* ZnTe, at 1 GPa: GGA-PBEsol Poisson's ratio (Hill) 0.312, longitudinal sound velocity v_l (polycrystalline) 3.901 km/s, speed of sound (shear waves, polycrystal) 2.037 km/s, Debye temperature from elastic constants 225.1 K [lab value: ZnTe (F-43m) at ambient pressure: Poisson's ratio 0.31, longitudinal speed of sound 3.8 km/s (298 K), Debye temperature 230 K (calorimetric, low-temperature heat capacity)]
* NaSr₂Sb in Fm3̄m, no. 225: HSE calculated band gap 0.00 eV
* ordered W₀.₅Mo₀.₅Te₂, 2D sheet: GGA-PBE calculated band gap 1.06 eV
* CuZrH₆ in R3̄m, no. 166: BLYP density of electronic states g(E) within roughly 0.2 eV on either side of the Fermi level 0.168 states/eV per atom
* ScTi2B6 in P6/mmm: r2SCAN, quasi-harmonic to first order direction-averaged linear expansion coefficient α_L(300 K) computed with the r2SCAN functional 5.3 10⁻⁶/K, mean linear CTE (300–1000 K, r2SCAN) 7.4 10⁻⁶/K, r2SCAN-calculated mean Grüneisen constant at 300 K 1.30
* Co2Sc3F15 in Pmm2: r2SCAN+U mean atomic volume 15.9 Å³ per atom
* CaLa₂ZrO₆ in R3, no. 146: DD-r2SCANH with spin-orbit coupling calculated band gap 6.96 eV
* PaWBeB in P2₁2₁2₁, no. 19: GGA-PBEsol crystallographic density D_x 13.20 g/cm3, total DOS at the Fermi energy 0.73 per eV per atom